Simulation summary

Task: estimate the r2SCAN+rVV10 result for orthorhombic HgGeSe in Pmn21.
Answer: cell volume per atom 26.3 Å³/atom

Task: estimate the r2SCAN meta-GGA result for monoclinic Pb2TiF8 in C2/m.
Answer: cell volume per atom 16.0 Å³/atom

Q: What does OFR2 give for hexagonal Mg2Ga in P-62c?
A: The cell volume per atom is 19.3 Å³/atom.
Measurements on it find a volume of 20.15 Å³/atom (diffraction).

Task: estimate the r2SCAN+rVV10 result for trigonal KCaTbBr6 in P-31c.
Answer: cell volume per atom 35.4 Å³/atom

Task: estimate the r2SCAN meta-GGA result for rhombohedral CuTaF6 in R-3.
Answer: cell volume per atom 14.0 Å³/atom

Q: What does DFT (PBEsol) give for orthorhombic Hf3Ir3Co3Al2In in Imm2?
A: The cell volume per atom is 15.0 Å³/atom.

Q: What does HSE06 hybrid DFT give for Zr2WV3 in R-3m?
A: The cell volume per atom is 16.8 Å³/atom.

Task: estimate the PET-OMAD-S (machine-learned potential) result for tetragonal Rh4AuMg3 in I41/amd (external pressure of 10 GPa).
Answer: cell volume per atom 13.8 Å³/atom

Q: What does HSE06 hybrid DFT give for tetragonal Mo3Ru in P4/mmm?
A: The cell volume per atom is 15.0 Å³/atom.

Q: What does r2SCAN meta-GGA give for trigonal C9Si7 in P3m1?
A: The cell volume per atom is 10.3 Å³/atom.

Q: What does r2SCAN meta-GGA give for tetragonal Sr5Pd2Ga in I4/mcm?
A: The cell volume per atom is 32.5 Å³/atom.

Task: estimate the r2SCAN meta-GGA result for rhombohedral YPd2Al in R-3m.
Answer: cell volume per atom 18.8 Å³/atom

Task: estimate the MACE-MPA-0+D3(BJ) (machine-learned potential) result for K3NaS4O10 in Pm.
Answer: cell volume per atom 16.8 Å³/atom

Q: What does r2SCAN meta-GGA give for tetragonal V5WCr4 in P4/mmm?
A: The cell volume per atom is 13.1 Å³/atom.

Task: estimate the rev-vdW-DF2 result for Pt11GeS24 in R-3.
Answer: cell volume per atom 18.5 Å³/atom

Task: estimate the HSE06 hybrid DFT result for monoclinic CsLiPbSe2 in C2/m.
Answer: cell volume per atom 35.6 Å³/atom